With HSE06, we obtain for Cs2PtTe [P-3m1] a calculated bandgap energy of 1.0 eV.
Calculations on Mn2RuAl2 [#139] with r2SCAN yield an E_f of -0.4 eV atom⁻¹.
With HSEsol, we obtain for Ge3Si [#166] ((0001) biaxial strain, ε = +1.5%) (remark: doubtful: the step to a band edge, which was taken from another method's bands, may not hold here) a calculated bandgap energy of 0.5 eV.
With r2SCAN+U, we obtain for Sr3FeO5 [P-1] a V/N of 15 Å^3/atom.
Calculations on SrPd3Zn2 [P6/mmm] with r2SCAN yield a theoretical density of 8.15 g/cm³, an energy relative to competing phases of -35 meV/atom, a cohesive energy E_c of 3.52 eV atom⁻¹ and a density of states at the Fermi energy of 0.27 per eV per atom.
With PBEsol, we obtain for OsSe2 [#58] a calculated minimum vertical band gap of 0.801 eV.
With a learned potential, quasi-harmonic to first order, on a structure that the potential relaxed and DFT didn't, we obtain for Sc2NbSn2B4 [P-6m2] an orientationally averaged coefficient of linear thermal expansion α at 300 K from a machine-learned interatomic potential of 8.3 ppm/K, a mean linear thermal expansion coefficient from 300 to 1000 K predicted by a machine-learning potential of 9.6 ppm/K, a MLIP-predicted mode-averaged Gruneisen parameter at T = 300 K of 1.46, a thermal pressure coefficient at 300 K from a machine-learning potential of 3.27 MPa/K, a MLIP-predicted coefficient of thermal expansion α_a at 300 K of 6.7 ppm/K and a linear thermal expansion coefficient along the b axis at 300 K from a machine-learned potential of 6.7 ppm/K.
With LDA, we obtain for SnGeO4 [#65] (remark: doubtful: it includes the strain energy of another functional's geometry) an E_f of -2.0 eV atom⁻¹.
With r2SCAN, we obtain for Rb2HfZr3O9 [#166] a calculated bandgap energy of 3.5 eV.
Calculations on Na4BeO3 [#44] with HSE06 yield an E_f of -1.5 eV atom⁻¹.
With GW (G₀W₀@PBE), we obtain for CdZnS2 [#115] a calculated bandgap energy of 2.4 eV.
With r2SCAN, we obtain for TiNbO2 [#166] a theoretical density of 6.08 g/cm³, an energy relative to competing phases of 53 meV/atom, a cohesive energy E_c of 6.68 eV atom⁻¹ and a density of states at the Fermi energy of 0.43 per eV per atom.
Calculations on Li4ZnAl3 [#115] with r2SCAN yield a net magnetization of 0.0 Bohr magnetons per atom.
Calculations on B3N2As [#119] with PBEsol (remark: without LO-TO splitting) yield a highest Γ-point phonon frequency of 990 1/cm.
Calculations on ScNiAl5Si [R3m] with r2SCAN yield a theoretical density of 3.11 g/cm³, a cohesive energy E_c of 4.20 eV atom⁻¹ and a density of states at the Fermi energy of 0.34 per eV per atom.
With rev-vdW-DF2, we obtain for SCl8 [#8] a theoretical density of 2.01 g/cm³ and an energy relative to competing phases of 27 meV/atom.
Calculations on Gd4Ni3 [#220] with PBE yield a net magnetization of 0.0 Bohr magnetons per atom.
Calculations on Pd2SbTe [#187] with r2SCAN+rVV10 yield a theoretical density of 9.12 g/cm³, an energy relative to competing phases of 11 meV/atom, a cohesive energy E_c of 3.93 eV atom⁻¹ and a density of states at the Fermi energy of 0.48 per eV per atom.
With r2SCAN, we obtain for SrPdP [#198] a net magnetization of 0.0 Bohr magnetons per atom.
Calculations on Y2CdHg [P4/mmm] with PBEsol yield a density of states within about 0.4 eV of the Fermi energy of 0.953 states/eV per atom, a VRH shear modulus G of 27.90 GPa, a polycrystalline Young's modulus (Hill) of 73.79 GPa, a frequency of the highest optical mode at Γ in the computed cell of 171.6 1/cm, an energy relative to the composition-weighted average of YCd and YHg in their Pm-3m forms of 2.345 meV/atom and a Poisson's ratio (Hill) of 0.322.
With r2SCAN, we obtain for KAgSc2Se4 [Imma] a calculated bandgap energy of 1.4 eV.
In experiments on NbTe2 (C2/m), the density is 7.6 g/cm³. In experiments on NbTe2 (P-3m1), a = 3.66 Å (nanostructure). Calculations on 1T-NbTe2 [P-3m1] with PBEsol yield a theoretical density of 7.589 g/cm³, a mean NN distance of 2.782 Å, an a-axis lattice constant of 3.629 Å, a unit cell dimension c of 6.679 Å and an average distance from the Nb site to its 6 nearest neighbors of 2.782 Å.
In experiments on SrO (Fm-3m), the formation enthalpy is -141.2 kcal/mol, or -3.062 eV/atom. With HSE06, we obtain for SrO [#194] an E_f of -2.7 eV atom⁻¹.
Calculations on TlBa2BiS4 [#13] with r2SCAN+rVV10 yield a net magnetization of 0.0 Bohr magnetons per atom.